Calculated properties

| Compound | Symmetry | Case | Method | Result | expt. |
|---|---|---|---|---|---|
| Ga3AlSb4 | P-4m2 | - | PBEsol | lowest ω_opt(Γ) (< 0 if imaginary) 49.90 cm⁻¹; mean linear expansion coefficient α at 300 K 5.958 10⁻⁶/K; average Grüneisen parameter at 300 K 0.689; Cp(300 K) 189.04 J/(mol K); entropy at 298.15 K 298.64 J/(mol K) | - |
| NaCl-type SrS | - | at 1 GPa | PBEsol | mean linear expansion coefficient α at 300 K 12.17 10⁻⁶/K; average Grüneisen parameter at 300 K 1.409; Cp(300 K) 47.86 J/(mol K); entropy at 298.15 K 66.68 J/(mol K) | SrS (Fm-3m) at ambient pressure: standard entropy 68.2 J/(mol K) (298.15 K, evaluated compilation); SrS (cubic, Fm-3m) at ambient pressure: heat capacity 48.6 J/(mol K); SrS (rock salt, Fm-3m) at ambient pressure: linear thermal expansion coefficient 14 10⁻⁶/K (298 K) |